Computed values

With DFT-LDA, we obtain for Pb₃SnGe₄ (space group P3m1) a C33 of 92.39 GPa, a C44 of 19.97 GPa, a ν_VRH of 0.294, a polycrystalline longitudinal sound velocity of 3.255 km/s, an aggregate shear-wave velocity VS of 1.758 km/s and a Debye temperature (elastic) of 191.0 K.

Calculations on BiBaAsO₆ (space group P312) with r2SCAN meta-GGA (remark: doubtful) yield a direction-averaged hole mass mh (harmonic mean) of 5.720 m_0.

With r2SCAN meta-GGA, we obtain for PbCaBa (space group Pnma) an EFG Vzz (Ba) of 6.02 ×10²¹ V/m², an EFG asymmetry parameter η at the Ba site of 0.37, a modulus of the barium nuclear quadrupole coupling e²Qq/h of 34.4 MHz, a frequency of the uppermost Ba NQR line of 17.6 MHz, an EFG Vzz (Ca) of -0.40 ×10²¹ V/m² and an EFG asymmetry parameter η at the Ca site of 0.55.

With r2SCAN meta-GGA, we obtain for Rb₂ScI₆O₁₈ (space group R3̄) an EFG Vzz (Rb) of 2.15 ×10²¹ V/m², an EFG asymmetry parameter η at the Rb site of 0.00, a modulus of the rubidium nuclear quadrupole coupling e²Qq/h of 6.95 MHz, a frequency of the uppermost Rb NQR line of 3.48 MHz, an EFG Vzz (Sc) of -0.30 ×10²¹ V/m² and an EFG asymmetry parameter η at the Sc site of 0.00.

Calculations on cubic antiperovskite SnBa₃O with B3PW91 yield a calculated E_gap of 0.00 eV.

With r2SCAN+rVV10, we obtain for Sc2Br3Cl (space group C2/m) an EFG Vzz (Cl) of -2.68 ×10²¹ V/m², an EFG asymmetry parameter η at the Cl site of 0.65, a modulus of the chlorine nuclear quadrupole coupling e²Qq/h of 5.29 MHz and a frequency of the uppermost Cl NQR line of 2.82 MHz.

Calculations on the trinickel boride–CdZnTe₂(110) interface with r2SCAN with HSE06 band edges (remark: this method failed its lab check) yield a Schottky barrier height for electrons of 0.39 eV and a Schottky barrier height for holes of 1.08 eV.

With r2SCAN+rVV10, we obtain for trigonal tantalum hemicarbide (011̄1) on β-KBiS₂(101̄4) a minimum atom–atom distance between film and substrate of 2.43 Å.

Calculations on InAl2CrS6 (space group C2/c) with r2SCAN meta-GGA yield a shear elastic modulus of 39.1 GPa, a Young's modulus (Y) of 101 GPa, a Poisson coefficient of 0.29, a ρ_calc of 3.40 g/cm³, a modulus of hydrostatic compression of 79.2 GPa and an elastic anisotropy index Aᵁ of 0.34.

With r2SCAN meta-GGA, we obtain for AlCuTi₂ (space group P2₁/m) (+1.2% uniaxial deformation along [100]) a longest center-to-vertex distance in the Cu coordination polyhedron of 3.078 Å and a mean lateral strain ε_lat of -0.359 %.

Calculations on InZr₇ (space group Fm3̄m) with r2SCAN meta-GGA yield an unscreened plasma energy of the conduction electrons of 3.80 eV, a first (lowest) plasmon energy of 16.00 eV, a quasi-static Q_LSPR (−ε1/ε2) at 633 nm of 0.42, a solar absorptance of an opaque sample of 36 %, a VLT (10 nm film) of 29 % and an average interband ε₂ between 800 and 2500 nm of 52.

With r2SCAN+rVV10 shifted to the HSE06 gap, we obtain for Rb₄OI₂ (space group I4/mmm) a calculated absorption edge offset above Eg of 0.61 eV, a direct optical absorption onset E_onset at 10 μm⁻¹ of 4.98 eV, an optical absorption coefficient for vertical transitions at a wavelength of 589 nm of 0.39 per μm and an ideal PCE at 0.5 μm absorber thickness (direct transitions only) of 10.9 %.

Calculations on Pb₂SiO₄ (space group Pnma) with MACE-MPA-0 (machine-learned potential) yield a mean atomic volume of 16.3 Å^3/atom. As measured, Pb2SiO4 (C2) has a volume of 16.01 Å³/atom (diffraction).

Calculations on In_Sn in tetragonal SnO with HSE06 hybrid DFT (remark: shallow levels aren't counted) yield a stable charge state for all Fermi levels in the gap of -1 e.

With r2SCAN meta-GGA, we obtain for Ca₇Ge₂NbN₉ (space group P2₁/m) an EFG Vzz (Nb) of 12.8 ×10²¹ V/m², an EFG asymmetry parameter η at the Nb site of 0.31, a modulus of the niobium nuclear quadrupole coupling e²Qq/h of 98.7 MHz and a frequency of the uppermost Nb NQR line of 16.3 MHz.

With r2SCAN meta-GGA, we obtain for Sc3TiRu4 (space group R-3m) a shortest Sc–Ru bond length of 2.66 Å and a shortest Ti–Ru bond length of 2.66 Å.

Calculations on Al₄ZnFe₁₅ (space group P4/mmm) with r2SCAN meta-GGA yield an average partial charge on iron by Bader partitioning of -0.36 e, an average partial charge on zinc by Bader partitioning of -0.12 e and an average partial charge on aluminum by Bader partitioning of 1.39 e.

Calculations on Hf2ON2 (space group P1) with r2SCAN meta-GGA (remark: signs depend on the cell's orientation) yield a piezo constant e21 of -0.01 C m⁻², a piezo constant e22 of -0.01 C m⁻², a piezo constant e23 of -0.10 C m⁻², a piezo constant e24 of -0.04 C m⁻², a piezo constant e25 of 0.01 C m⁻² and a piezo constant e26 of -0.07 C m⁻².

With HSE06 hybrid DFT, we obtain for Pt in place of Ti at the interface of TiC(111) on 4H-SiC(000-1) (3.05×10¹⁴ per cm²) (remark: the cell has a built-in field; a lone dopant may differ; an idealized interface; the same calculation in r2SCAN failed its lab check on Si and Ge) an electron Schottky barrier height of 1.57 eV and a barrier height for hole injection from the contact of 1.57 eV.

Calculations on the (110) surface of ScNb4C4 (space group I4/m) with r2SCAN meta-GGA yield a γ_surf of 2.36 J m-2.

With LDA (VWN), we obtain for Be_Ge in Hf₂Ge (space group I4/mcm) (12.5% Be doping) a density of states N(E) averaged over approximately EF ± 0.4 eV of 0.628 states/eV per atom.

With r2SCAN meta-GGA, we obtain for VRh2Pt4 (space group C2/m) an elastic stiffness constant C11 of 397 GPa, an elastic stiffness constant C12 of 213 GPa, an elastic stiffness constant C13 of 162 GPa, an elastic stiffness constant C22 of 360 GPa, an elastic stiffness constant C23 of 209 GPa and an elastic stiffness constant C33 of 393 GPa.

Calculations on VOF (space group P2₁) with r2SCAN+U yield a shear elastic modulus of 69.4 GPa, a Young's modulus (Y) of 183 GPa, a Poisson coefficient of 0.32, a ρ_calc of 4.33 g/cm³, a modulus of hydrostatic compression of 166 GPa and an elastic anisotropy index Aᵁ of 1.3. As measured, VOF (rutile, P42/mnm) has a density of 4.41 g/cm³ (X-ray density, X-ray cell).

Calculations on Ni₃PdSi₄ (space group Amm2) ((100) plane strained biaxially by -2%) with r2SCAN meta-GGA yield a density of states N(E) averaged over approximately EF ± 0.2 eV of 0.250 states/eV per atom, an elastic strain energy of 7.870 meV per atom and a mean in-plane normal stress in the tension-positive convention of -5.103 GPa.